## AuCu₂PSe₄ (No. 121)
r²SCAN results
atomic volume: 21.6 Å3/atom

## MgAu2 (Cmcm)
r²SCAN+rVV10 results
atomic volume: 17.1 Å3/atom

## C50H60N4S2 (P-1), at 4 GPa
PET-OMat-S+D3(BJ) (machine-learned potential) results
atomic volume: 7.5 Å3/atom
expt.: C50H60N4S2 (P-1) at ambient pressure: volume 9.71 Å³/atom (293 K, diffraction)

## Y3Sc4Ir4 (Immm)
r²SCAN results
atomic volume: 21.4 Å3/atom